Computed values

defect chalcopyrite Ga₂HgTe₄ [I4̄] was studied in HSE06@PBE, where its calculated energy band gap equals 1.42 eV. Within HSE, BaCuPo₃Y [Cmcm] is found to have a calculated energy band gap of 0.96 eV. AlBN₄Y₂ [Cm] was studied in HSE06@PBE, where its calculated energy band gap equals 2.86 eV. Within HSE, Se₂Sn [P4₂/nmc] is found to have a calculated energy band gap of 1.14 eV. As measured, Se2Sn (1T layered hexagonal (trigonal), P-3m1) has a band gap of 1.0 eV (optical absorption). LaPtSn [P63/mmc] was studied in LDA, where its calculated energy band gap equals 0.00 eV. O₇PtS₂ [Pnc2] was studied in r2SCAN+rVV10, where its calculated energy band gap equals 2.17 eV. AsCdK [P6₃/mmc] was studied in G0W0 with spin-orbit coupling, where its calculated energy band gap equals 0.37 eV. Within HSE, Tl2HfSnSe4 [C2/c] is found to have a calculated energy band gap of 0.97 eV. Within GGA-PBEsol, AlN₅Sc₄ (100) [I4/m] (slab thickness = 13.9 Å) is found to have a calculated energy band gap of 0.41 eV. Within r2SCAN+rVV10, BNa₃P₂ [P2₁/c] is found to have a calculated energy band gap of 2.27 eV. cubic perovskite F₃KMg (ε_biax = +1.6% in the (001) plane) was studied in GW (G₀W₀@PBE), where its calculated energy band gap equals 11.22 eV. CsF₅Sn [P4/mmm] was studied in HSE, where its calculated energy band gap equals 7.11 eV. Cs₂HfO₃ [C2/m] was studied in r2SCAN+rVV10, where its calculated energy band gap equals 2.91 eV. Within HSE, AuCs₃Se₂ [R3̄c] is found to have a calculated energy band gap of 2.86 eV. ScYGaN3 [P3m1] was studied in LAK, where its calculated energy band gap equals 1.42 eV. Within r²SCAN, In₂LiMg [I4̄m2] is found to have a calculated energy band gap of 0.00 eV. Within G0W0 with spin-orbit coupling, PbCdCl4 [I41/a] is found to have a calculated energy band gap of 5.48 eV. Within GGA-PBE, Al₄Mg₃N₈Zn₃ [C2] is found to have a calculated energy band gap of 1.96 eV. The (010) surface of Sc4InN5 [Immm] (4.5 Å film) was studied in r²SCAN, where its calculated energy band gap equals 1.45 eV. Within HSE, CsLi₃Te₂ [P3̄m1] is found to have a calculated energy band gap of 3.19 eV. Au₂SiTe [P4̄m2] was studied in r2SCAN+rVV10, where its calculated energy band gap equals 0.00 eV. O₄SiSn [I4₁/amd] was studied in GGA-PBE, where its calculated energy band gap equals 2.00 eV. Mg4Tl3Ag [Im-3m] was studied in GGA-PBEsol, where its calculated energy band gap equals 0.00 eV. Within GGA-PBEsol, AgCu₂Sn [Amm2] (ε_biax = +2% in the (100) plane) is found to have a calculated energy band gap of 0.00 eV. Within GGA-PBEsol, wurtzite CdTe [P63mc] is found to have a calculated energy band gap of 0.68 eV. As measured, CdTe (P63mc) has a band gap of 1.47 eV (film, UV-Vis absorption). An ultrathin sheet of Bi₂Sb₂SeTe₅ [C2/m] (thickness 1 layer) was studied in PBE+D3(BJ), where its calculated energy band gap equals 0.74 eV. Po₂Ru [Pnnm] was studied in HSE, where its calculated energy band gap equals 0.20 eV. Ca₃Mn₄O₈ [R3̄m] was studied in r²SCAN, where its calculated energy band gap equals 1.02 eV. ClInTe [C2/m] was studied in DD-r2SCANH with spin-orbit coupling, where its calculated energy band gap equals 2.11 eV. SiTe₃Tl₃ [R3̄] was studied in HSE, where its calculated energy band gap equals 1.64 eV. Within DD-r2SCANH with spin-orbit coupling, FrLaO₂ [P6₃/mmc] is found to have a calculated energy band gap of 5.06 eV. Within PBE0@PBE, antifluorite Rb₂S [Fm3̄m] (+1.6% equibiaxial strain in (001), other strain components zero) is found to have a calculated energy band gap of 3.66 eV.